Compound & Space group & System & experiment & Method & Remark & Result \\
\hline
ordered Sn$_{1.5}$Si$_{1.5}$N$_{4}$ & P$\bar{6}$, no. 174 & - & - & PBEsol0 & - & calculated largest energy gap near the Fermi level 3.492 eV; calculated HOMO-LUMO energy gap ΔE$_{HL}$ 3.492 eV \\
delta′-niobium mononitride & - & +2% equibiaxial strain in (0001), other strain components zero & unstrained NbN (Fm-3m): electron–phonon coupling constant = 0.906 (by McMillan's formula); unstrained NbN (phase not stated): resistivity = 60 μΩ cm (293 K), resistivity = 58 μΩ cm & GGA-PBEsol & - & lowest zone-center optical phonon frequency (negative if imaginary) 156.8 1/cm; basal-plane resistivity due to electron-phonon scattering at room temperature 18.20 μΩ·cm; e-ph resistivity at room temperature (I ∥ c) 14.51 μΩ·cm; electron-phonon interaction constant lambda 0.213; conduction-electron mean free path at room temperature 13.10 nm \\
SnGe$_{2}$SiO$_{8}$ & C2, no. 5 & - & - & GGA-PBEsol & without LO-TO splitting & highest phonon wavenumber at q = 0 (without LO–TO splitting) 1033 1/cm \\
intermetallic Sr$_{2}$Pd$_{3}$Ag & P6$_{3}$/mmc, no. 194 & - & - & PBEsol with the coupling to phonons & - & Sommerfeld coefficient 6.48 mJ/(mol K²) \\
alpha-lead(II) fluoride & Pnma, no. 62 & - & - & r²SCAN+rVV10 & - & orientation-averaged dn/dp 10.78 10⁻³ per GPa; maximum stress-optic coefficient 5.9 per TPa; maximum acousto-optic figure of merit M$_{2}$ for longitudinal waves 10.71 10⁻¹⁵ s³/kg; maximum Brillouin figure of merit n⁷p²/(ρv) 159.1 10⁻⁹ m² s/kg \\
BeHI & Cmc2$_{1}$, no. 36 & - & - & r²SCAN+rVV10 & - & maximum Brillouin figure of merit n⁷p²/(ρv) 972 10⁻⁹ m² s/kg; orientation-averaged dn/dp 64.68 10⁻³ per GPa; maximum stress-optic coefficient 24.76 per TPa; maximum acousto-optic figure of merit M$_{2}$ for longitudinal waves 153.47 10⁻¹⁵ s³/kg \\
MoVN$_{2}$ (molybdenum vanadium nitride) & P$\bar{6}$m2, no. 187 & - & - & GGA-PBEsol & - & V/N 9.1 Å³/atom \\
rock-salt sodium bromide & - & - & density = 3.2 g/cm³ (cubic, 298 K), cohesive energy = 581 kJ/mol (heats of formation) & r²SCAN & - & ρ$_{calc}$ 3.24 g/cc; atomisation energy per atom 3.01 eV per atom \\
intermetallic Sc$_{3}$Hf$_{2}$AuGa$_{3}$ & P6$_{3}$/mcm, no. 193 & - & - & r²SCAN & - & ρ$_{calc}$ 8.42 g/cc; formation energy ΔE$_{cp}$ relative to the most competing phases 115 meV atom⁻¹; atomisation energy per atom 4.63 eV per atom; density of states at the Fermi level 1.04 per eV per atom \\
calcium tantalum oxynitride & Cc, no. 9 & - & CaTaO2N (perovskite, Pnma): optical gap = 2.4 eV (powder, from absorption onset wavelength, diffuse reflectance) & HSE06 & - & calculated minimum direct band gap 3.47 eV; ρ$_{calc}$ 7.08 g/cc; formation energy ΔE$_{cp}$ relative to the most competing phases 18 meV atom⁻¹ \\
zinc titanium nitride & I$\bar{4}$2d, no. 122 & - & - & r²SCAN & - & enthalpy of formation -1.05 eV per atom \\
SrMgGeSe$_{4}$ & Ama2, no. 40 & - & - & GGA-PBE & - & ρ$_{calc}$ 4.18 g/cc; formation energy ΔE$_{cp}$ relative to the most competing phases -10 meV atom⁻¹; atomisation energy per atom 3.56 eV per atom \\
Zr$_{2}$Se (zirconium selenide) & P6$_{3}$/mmc, no. 194 & - & - & r²SCAN+D4 & - & enthalpy of formation -1.03 eV per atom \\
Rb$_{2}$ZnNiCl$_{6}$ (rubidium zinc nickel chloride) & P$\bar{3}$, no. 147 & V$_{\mathrm{Cl}}$[0], 30 atoms per supercell & - & SCAN & - & total spin magnetic moment of the cell 5 Bohr magnetons; maximum local spin moment 1.569 Bohr magnetons \\
LaZn$_{3}$As$_{3}$ (lanthanum zinc arsenide) & P6$_{3}$/mmc, no. 194 & - & - & GGA-PBE & - & ρ$_{calc}$ 5.77 g/cc; formation energy ΔE$_{cp}$ relative to the most competing phases -29 meV atom⁻¹; atomisation energy per atom 2.93 eV per atom \\
ordered ZnSe$_{0.5}$Te$_{0.5}$ & P$\bar{4}$m2, no. 115 & - & - & GGA-PBEsol & - & lowest zone-center optical phonon frequency (negative if imaginary) 56.88 1/cm; average κ$_{L}$ at room temperature 12.45 W m⁻¹ K⁻¹; κ$_{lat}$ ⊥ c at room temperature 12.62 W m⁻¹ K⁻¹; lattice thermal conductivity in the c direction at room temperature 12.10 W m⁻¹ K⁻¹; isotropic average of the lattice thermal conductivity tensor at room temperature in the absence of isotopic disorder 12.92 W m⁻¹ K⁻¹ \\
AlBP$_{2}$ & R3m, no. 160 & - & - & GGA-PBEsol & - & lowest zone-center optical phonon frequency (negative if imaginary) 129.5 1/cm; average κ$_{L}$ at room temperature 61.45 W m⁻¹ K⁻¹; κ$_{lat}$ ⊥ c at room temperature 61.84 W m⁻¹ K⁻¹; lattice thermal conductivity in the c direction at room temperature 60.66 W m⁻¹ K⁻¹; isotropic average of the lattice thermal conductivity tensor at room temperature in the absence of isotopic disorder 62.31 W m⁻¹ K⁻¹ \\
TlInBr$_{2}$ (thallium indium bromide) & Amm2, no. 38 & - & - & r²SCAN & - & ρ$_{calc}$ 5.93 g/cc; atomisation energy per atom 2.66 eV per atom \\
PtGeTe & P213 & - & - & r²SCAN+rVV10 & - & enthalpy of formation -0.48 eV per atom \\
InGaSe2 & - & sheet, two layers, parallel, Se over Se & - & LDA & - & bilayer binding energy 0.071 J/m2 \\
HfPt$_{5}$Si (hafnium platinum silicide) & P4/mmm, no. 123 & - & - & GGA-PBEsol & - & ρ$_{calc}$ 17.99 g/cc; density of states at the Fermi level 0.15 per eV per atom \\
LiBaAgS$_{2}$ (lithium barium silver sulfide) & P3m1, no. 156 & - & - & r²SCAN+rVV10 & - & ρ$_{calc}$ 4.54 g/cc; formation energy ΔE$_{cp}$ relative to the most competing phases 29 meV atom⁻¹; atomisation energy per atom 4.08 eV per atom \\
Ba2CaN2 & I4/mmm & - & - & PET-OMat-S (machine-learned potential) & - & enthalpy of formation -0.29 eV per atom \\
MnFeRhSi (manganese iron rhodium silicide) & F$\bar{4}$3m, no. 216 & - & - & r²SCAN & - & ρ$_{calc}$ 8.23 g/cc; formation energy ΔE$_{cp}$ relative to the most competing phases 120 meV atom⁻¹; atomisation energy per atom 4.92 eV per atom; density of states at the Fermi level 0.37 per eV per atom \\